| Formula | Symmetry | Case | Method | Remark | Result | measured |
|---|---|---|---|---|---|---|
| Zn$_{2}$MnO$_{4}$ | P4$_{3}$22 | for T = 300 K | r2SCAN+U | - | cutoff frequency for 50% of the phonon heat transport in 100 nm grains 73 1/cm; cutoff frequency for 90% of the phonon heat transport in 100 nm grains 176 1/cm | - |
| B19 TiPd | - | - | r2SCAN | - | unit-cell parameter a 4.559 Å; length of lattice vector b 2.779 Å; cell parameter along the c axis 4.874 Å; mass per unit volume 8.298 g/cc; mean nearest-neighbour (NN) spacing 2.722 Å | a = 4.56 Å (powder, X-ray diffraction, on the paper's own axes) |
| zinc-blende BeS | F-43m | C substituting for Be, 1 in 27 | r2SCAN | - | unit-cell parameter a 4.876 Å; average distance from the impurity site to the 4 nearest atoms 2.151 Å; relative change in volume per atom 0.163 % | - |
| KErMo2O8 | Pbcn | - | r2SCAN | - | elastic modulus c$_{11}$ 114 GPa; elastic modulus c$_{12}$ 22.0 GPa; elastic modulus c$_{13}$ 28.4 GPa; elastic modulus c$_{22}$ 35.8 GPa; elastic modulus c$_{23}$ 25.3 GPa; elastic modulus c$_{33}$ 73.9 GPa | - |
| Hf$_{4}$VFe$_{5}$ | P4/mmm | - | r2SCAN | - | Re(ε) at 633 nm 5.1; ε$_{2}$ at 633 nm 22 | - |
| LiCuIn$_{2}$Te$_{4}$ | I-4 | - | r2SCAN | - | shear modulus G 16 GPa; Young's modulus E 42 GPa | - |
| GaAl$_{3}$As$_{2}$Sb$_{2}$ | Cm | - | r2SCAN50 | - | theoretical band-gap energy 3.2 eV | - |
| copper(II) fluorosulfate | P-1 | - | r2SCAN+rVV10 | - | net magnetic moment μ 0.0 Bohr magnetons per atom | - |
| amorphous Zn58In23Sn19 oxide | - | - | r2SCAN+rVV10 | a learned potential made the glass | average In Born effective charge Z* 3.25 e; average O Born effective charge Z* -2.10 e; average Sn Born effective charge Z* 3.91 e; average Zn Born effective charge Z* 2.16 e | - |
| LaPmO$_{2}$Br$_{2}$ | P4mm | - | r2SCAN+rVV10 shifted to the HSE06 gap | - | refractive index n (λ → ∞) 2.05; electronic part of the relative permittivity (ε$_{el}$) 4.21; refractive index n (λ = 589 nm) 2.09; birefringence Δn at long wavelengths 0.048; birefringence (λ = 589 nm) 0.049; Abbe coefficient 37 | - |
| TiSn$_{2}$ | Fddd | - | r2SCAN | - | D(E$_{F}$) 0.67 per eV per atom | - |
| Ti$_{2}$PdSb | P4/mmm | - | r2SCAN | - | Ti 3d orbital occupancy per atom 3.0; centroid of the occupied Ti 3d PDOS (E$_{F}$ = 0) -1.87 eV; Pd 4d orbital occupancy per atom 9.3; centroid of the occupied Pd 4d PDOS (E$_{F}$ = 0) -3.67 eV; Sb 5s orbital occupancy per atom 1.5; centroid of the occupied Sb 5s PDOS (E$_{F}$ = 0) -10.75 eV | - |
| ZrNbCSi | P-3m1 | - | r2SCAN+D3(BJ)-ATM | - | DOS near E$_{F}$ (about ±0.2 eV) 0.378 states/eV per atom | - |
| C2MnNb4 | Cmcm, orthorhombic | - | r2SCAN | - | theoretical band-gap energy 0.0 eV | - |
| Mg$_{3}$GeSb$_{4}$(BF$_{4}$)$_{4}$F$_{18}$ | R-3 | - | r2SCAN+rVV10 | - | bulk modulus B 31 GPa | - |
| titanium diselenide | R-3m | - | optB88-vdW | - | lowest q = 0 optical phonon frequency ν$_{opt}$ (minus sign if imaginary) 111.1 1/cm | - |
| MgPbZnSnTe$_{4}$ | P2/m | - | PET-MAD-S 1.6 (machine-learned potential) | - | bulk modulus B 44 GPa | - |
| Si$_{7}$C$_{5}$Ge$_{2}$ | R3m | P = 4 GPa | r2SCAN+rVV10 | - | theoretical band-gap energy 0.0 eV | - |
| TiNbPt$_{2}$ | P4/mmm | - | r2SCAN | - | MFA critical temperature T$_{c}$ 353 K; Weiss temperature 353 K; magnon bandwidth 694 meV | - |
| Y12Al7Ge | I4/mcm | - | r2SCAN | metallic, and in good metals electrons carry most of the heat | B/G 1.46; longitudinal speed of sound 5.30 km/s; transverse speed of sound 3.17 km/s; Debye velocity 3.51 km/s; Debye temperature T$_{D}$ 351 K; minimum lattice thermal conductivity 0.73 W/m-K | - |
| Ca$_{2}$NiGa | R3m | - | r2SCAN | - | T$_{c}$ assuming an effective Coulomb repulsion μ* of 0.10 1.6 K; T$_{c}$ assuming an effective Coulomb repulsion μ* of 0.16 0.59 K | - |
| MgZrOsSn | F-43m | - | r2SCAN | - | net magnetic moment μ 0.0 Bohr magnetons per atom | - |
| strontium yttrium ruthenate | P2$_{1}$/c | - | r2SCAN | - | V/N 14 Å³ per atom | - |
| Cu$_{2}$Ga$_{2}$SeS$_{3}$ | C2 | - | an optimally tuned hybrid (PBE-based) | - | optimally tuned short-range exact-exchange fraction 25.4 %; spread of the Wannier function used for tuning 3.74 Å² | - |
| MnPdRhSe4 | Cm | - | r2SCAN | - | bulk modulus B 67 GPa | - |
| Hf$_{3}$Zr$_{2}$Ni$_{2}$ | C2/m | - | r2SCAN | - | reflectance at 450 nm 53 %; reflectance at 550 nm 53 %; reflectance at 633 nm 58 %; reflectance at 650 nm 59 % | - |
| NaNiIO$_{6}$ | P312 | - | r2SCAN | - | net magnetic moment μ 0.0 Bohr magnetons per atom | - |
| Pt$_{3}$NbSe$_{2}$Te$_{6}$ | P3m1 | - | r2SCAN+rVV10 | - | V/N 25 Å³ per atom | - |
| SiC$_{2}$N$_{4}$(111) (Pn-3m) on top of Te$_{4}$O$_{9}$(0001) (R-3) | - | - | r2SCAN+rVV10 | - | smallest cross-interface atomic separation 1.65 Å | - |
| K$_{3}$ScCl$_{6}$ | R-3 | - | LDA | - | directional harmonic mean hole mass ⟨1/m$_{h}$*⟩⁻¹ 1.192 m₀; Voigt–Reuss–Hill shear modulus 5.68 GPa; modulus of elasticity (Hill average) 15.66 GPa; elastic modulus C$_{11}$ 39.75 GPa; elastic modulus C$_{12}$ 23.09 GPa | - |
| BaZrSiO$_{5}$ | C2/c | - | r2SCAN shifted to the HSE06 gap | - | direct absorption edge (α = 1 μm⁻¹) 5.92 eV; theoretical absorption threshold measured from the band-gap energy 0.27 eV; direct absorption edge (α = 10 μm⁻¹) 6.30 eV; coefficient of direct absorption for 589 nm light 0.00 per μm; ideal solar cell efficiency η (thickness L = 0.5 μm, direct absorption) 0.0 % | - |
| MnWCaP2 | No. 119 | -1% strain applied along the [100] axis | PBEsol | - | DOS near E$_{F}$ (about ±0.2 eV) 0.654 states/eV per atom; spin polarization near E$_{F}$ -0.16 %; highest spin moment of any atom 2.286 μ_B; strain energy E$_{s}$ 0.401 meV per atom; uniaxial stress (tension positive) -0.856 GPa | - |